Simulation summary

WPd6Cu in P4/mmm
functional: r2SCAN
cell volume per atom: 14.5 Å3/atom

IrMgCsCl6 in P312, #149
functional: PBEsol
cell volume per atom: 29.4 Å3/atom

CaAtCl in C2/m, #12
functional: r²SCAN+rVV10
cell volume per atom: 35.5 Å3/atom

ZrPbO4 in I41md, #109
functional: r2SCAN
cell volume per atom: 13.5 Å3/atom

Ta2SrN4 in Cmcm, #63
functional: r2SCAN
cell volume per atom: 12.5 Å3/atom

Cd2SeS in P3m1, #156, 3/3 superlattice
functional: r2SCAN
cell volume per atom: 27.2 Å3/atom

TaRh2Cu in P4/mmm
functional: r2SCAN
cell volume per atom: 14.0 Å3/atom

Pt2PdCaO6 in Cmmm, #65
functional: r2SCAN
cell volume per atom: 11.8 Å3/atom

alpha-Ga5Fe6
functional: r2SCAN
cell volume per atom: 13.2 Å3/atom

GaFe2Sb in P-6m2, #187
functional: r2SCAN
cell volume per atom: 17.3 Å3/atom

AcGa3(BO3)4 in R32
functional: r2SCAN
cell volume per atom: 10.1 Å3/atom

BC8 Si, biaxially strained by +1% in the (111) plane
functional: GFN1-xTB (tight binding)
cell volume per atom: 20.4 Å3/atom
experiment: unstrained Si (Ia-3): volume = 18.26 Å³/atom (diffraction)

SnZnRuCo in F-43m, #216
functional: r2SCAN
cell volume per atom: 14.3 Å3/atom

NbCs2Br4I2 in I4/mmm, #139
functional: PBEsol
cell volume per atom: 36.0 Å3/atom

SrCO3 in R3m, #160, under uniaxial strain of +1% in the [1-100] direction
functional: BEEF-vdW
cell volume per atom: 13.8 Å3/atom
experiment: unstrained SrCO3 (Pnma): volume = 12.84 Å³/atom (diffraction)

LaCoSi3 in I4mm
functional: PET-OMat-S (machine-learned potential)
cell volume per atom: 16.9 Å3/atom

Ca2Au3Al4Sn in P-4m2
functional: r2SCAN
cell volume per atom: 20.9 Å3/atom

CoFe4Ta5 in P4/mmm, #123
functional: PBEsol
cell volume per atom: 13.9 Å3/atom

MgRbCsH4 in Cmcm, #63
functional: SCAN+rVV10
cell volume per atom: 18.1 Å3/atom

CaBaTe2 in R3m, #160
functional: PBEsol
cell volume per atom: 36.3 Å3/atom

Pd2Nb3 in I4/mmm, #139
functional: r2SCAN
cell volume per atom: 16.5 Å3/atom

BaScGa2O6 in R-3
functional: PBEsol
cell volume per atom: 14.8 Å3/atom

Cd3PdPt2LaCa2 in Amm2, #38
functional: HSE06
cell volume per atom: 23.1 Å3/atom

Al3GaN2As2 in Cmm2
functional: PBEsol
cell volume per atom: 15.8 Å3/atom

NiZr2Hf in Cmcm, #63
functional: r2SCAN
cell volume per atom: 19.6 Å3/atom

Nb12K4O19 in I4/mmm, #139
functional: r2SCAN
cell volume per atom: 13.5 Å3/atom

SnCu4Ba2Ge3 in P-4m2, #115
functional: r2SCAN
cell volume per atom: 20.8 Å3/atom

UPaNa2S6 in P21/c, #14
functional: r2SCAN
cell volume per atom: 24.5 Å3/atom

Sn3Se2Te in C2/c, #15
functional: PBEsol
cell volume per atom: 27.8 Å3/atom

In2PSb in P-3m1, #164
functional: r2SCAN
cell volume per atom: 24.4 Å3/atom

K3CeP2O8 in P21/m, #11
functional: r²SCAN+U
cell volume per atom: 14.5 Å3/atom
experiment: volume = 14.57 Å³/atom (diffraction)

B7P2AsSb4 in R3m, #160
functional: r2SCAN
cell volume per atom: 15.7 Å3/atom